Computed values

Calculations on Sc5Bi2 [Cmcm] with r2SCAN meta-GGA yield a Sc 3d PDOS at EF (states/eV/Sc atom) of 1.06, a Bi 6s PDOS at EF (states/eV/Bi atom) of 0.005 and a Bi 6p PDOS at EF (states/eV/Bi atom) of 0.068.

Calculations on Re3Se4F [P-1] with r2SCAN+rVV10 yield a volume of 20.2 Å3/atom.

Calculations on amorphous SbTeSe (atomic ratio Sb:Te:Se = 23:61:16) with r2SCAN with HSE06's shift (remark: a learned potential made the glass) yield a n (λ = 1550 nm) of 4.833.

Calculations on AuIrSe2 [R-3m, no. 166] with r2SCAN meta-GGA yield a first-order pressure coefficient of the electronic gap of 4.2 meV/GPa, a computed dE_g/d ln V of -0.42 eV, a computed dE_g^dir/d ln V of 0.12 eV and a hydrostatic bulk modulus of 99.6 GPa.

With r2SCAN+rVV10, we obtain for VW2Te2Se4 [P3m1, no. 156] a μ_V of 1.03 Bohr magnetons.

With HSE06@PBE, we obtain for InAl5P6 [C222] (-1.5% biaxial strain in the (001) plane) a computed band gap of 2.19 eV.

With r2SCAN meta-GGA, we obtain for ZrRu3B [Pm-3m, no. 221] (remark: metallic, and in good metals electrons carry most of the heat) an electronic thermal conductivity LσT at 300 K (Wiedemann–Franz) of 71 W m⁻¹ K⁻¹, a Pugh ratio (K/G) of 1.66, a longitudinal sound velocity of 6.83 km/s, a sound velocity vT (shear mode) of 3.94 km/s, an average acoustic velocity of 4.38 km/s, a θD of 543 K and a minimum lattice thermal conductivity of 1.4 W m⁻¹ K⁻¹.

With r2SCAN meta-GGA, we obtain for Ir3B2 [Imma] a computed band gap with SOC of 0.00 eV.

With r2SCAN meta-GGA, we obtain for Pd9AgZn2 [P4/mmm] an absorptive part ε2 of the interband dielectric function averaged from 800 to 2500 nm of 41.

With the RPA on formation and cohesion (on r2SCAN's orbitals), we obtain for LaPtSi [I4_1md, no. 109] an ACFDT-RPA formation energy of -1.107 eV atom⁻¹.

Calculations on zinc silicon diarsenide [R3m, no. 160] (P = 4.5 GPa) with DFT (PBEsol) (remark: without LO-TO splitting) yield a highest-frequency Γ mode without LO–TO splitting of 449 cm^-1.

Calculations on PH4F [F-43m, no. 216] with r2SCAN+rVV10 yield a volume of 9.3 Å3/atom.

With r2SCAN+rVV10 with HSE06 band edges, we obtain for V_Bi in Bi2AsS2 [C2/m, no. 12] (4i, frac. coords. 0.27 0 0.83, growth conditions minimizing the defect's E_form) (remark: further charges may be stable) a defect formation energy with EF halfway between the VBM and CBM of 1.69 eV.

With DFT (PBEsol), we obtain for SnVGe2 [Pmc2_1, no. 26] a volume of 19.9 Å3/atom.

With r2SCAN meta-GGA, we obtain for cubic BaFeO3 a magnetization M of 0.80 μ_B/atom. Experimentally, it has a saturation moment per atom of 0.7 μB (cubic perovskite, powder, in a saturating field, magnetisation).

Calculations on the CdSSe (Se fraction 0.9375)–Zn0.25Cd0.75S0.375Te0.625 heterointerface (substrate: GaSb(001)) with HSE06 + spin-orbit coupling yield a conduction band offset ΔEc (positive if lower in CdS0.0625Se0.9375) of 0.431 eV, a valence band offset ΔEv (positive if lower in Zn0.25Cd0.75S0.375Te0.625) of -0.536 eV, a computed energy gap of CdS0.0625Se0.9375 of 1.412 eV and a computed energy gap of Zn0.25Cd0.75S0.375Te0.625 of 1.307 eV.

Calculations on a cubic KBr(110)/rhombohedral RbLaO2(0001) stack, lattice match 2 with r2SCAN+rVV10 with HSE06 band edges yield a valence band offset ΔEv (positive if lower in RbLaO2) of -3.77 eV and a conduction band offset ΔEc (positive if lower in RbLaO2) of -3.00 eV.

Calculations on La2Ir3ZnAs4 [P-4m2, no. 115] with r2SCAN meta-GGA yield a ΔEf of -0.85 eV atom⁻¹.

With r2SCAN meta-GGA, we obtain for Ag6CoF12 [R-3, no. 148] a saturation magnetization of 0.13 T and a degree of spin polarisation at the Fermi energy of -100 %.

Calculations on Na2CdGe2S6 [Cc, no. 9] (wavelength: 355, thickness: 2000, diameter: 80, bias: 5, gap: HSE06, bands: semilocal, hole mobility: 2) with a device simulation on DFT inputs (remark: with an input set by hand) yield a μh (photodiode) of 2.0 cm2/V·s.

Calculations on Mg3BiSb [P2_1/m, no. 11] with r2SCAN+rVV10 yield a largest phonon frequency in the Brillouin zone of 304 cm^-1, a highest zone-center longitudinal optical phonon frequency of 300 cm^-1, an average phonon frequency of 155 cm^-1, a θD (from mean phonon frequency) of 297 K, a largest gap in the vibrational density of states (VDOS) of 18 cm^-1 and a vibrational zero-point energy of 28.8 meV/atom.

With r2SCAN meta-GGA, we obtain for BaSr2Ti2O7 [I4/mmm, no. 139] a dNN(Ti–O) of 1.93 Å, a dNN(Sr–O) of 2.48 Å and a dNN(Ba–O) of 2.79 Å.

With r2SCAN meta-GGA, we obtain for Sr2PuO5 [C2/c, no. 15] a conduction-band effective mass along c of 3.3 m_e.

Calculations on CsMnInF6 [Imma, no. 74] with r2SCAN+U yield an electron effective mass of 0.61 m_e.

With r2SCAN meta-GGA, we obtain for BaTa2As2O11 [R-3m, no. 166] a lowest zone-center optical phonon frequency (negative if imaginary) of -82.05 cm^-1.

With r2SCAN meta-GGA, we obtain for TmFe4Si2(010) surface [Pnnm, no. 58] a specific surface energy of 2.11 J/m^2.

With r2SCAN meta-GGA, we obtain for Ta2NbWCo2 [Fmm2, no. 42] a Ta 5d PDOS at EF (states/eV/Ta atom) of 0.74, a Nb 4d PDOS at EF (states/eV/Nb atom) of 0.72, a W 5d PDOS at EF (states/eV/W atom) of 0.72 and a Co 3d PDOS at EF (states/eV/Co atom) of 0.50.

With r2SCAN meta-GGA, we obtain for Ca2Y6SbSe7 [R-3m, no. 166] a crystal density of 5.33 g cm⁻³, an energy relative to the most stable decomposition products of 6 meV/atom, a cohesive energy of 5.08 eV atom⁻¹ and a DOS at the Fermi level of 0.31 per eV per atom.

Calculations on LiAgPtF6 [P-31c, no. 163] with r2SCAN meta-GGA yield a computed minimum direct energy gap of 2.15 eV and a computed band gap with SOC of 2.08 eV.

With r2SCAN+rVV10, we obtain for Pnma BaCu2Se2(001) on F-43m CdTe(110) a work of interfacial separation of 0.605 J/m^2, a shortest interfacial contact distance of 2.47 Å and an interface dipole potential step ΔV of 0.286 eV.

With r2SCAN+rVV10, we obtain for Ba4In6Bi7 [Im-3m, no. 229] a ΔEf of -0.56 eV atom⁻¹.

With GW (G0W0@r2SCAN), we obtain for LiNbO3-type ZnGeO3 [R3c] a computed minimum direct energy gap of 4.19 eV, a quasi-particle pole strength at the valence band top of 0.78, a spectral weight of the quasiparticle peak at the CBM of 0.83, a computed band gap with SOC of 4.18 eV and a computed smallest direct gap including spin–orbit coupling (SOC) of 4.18 eV.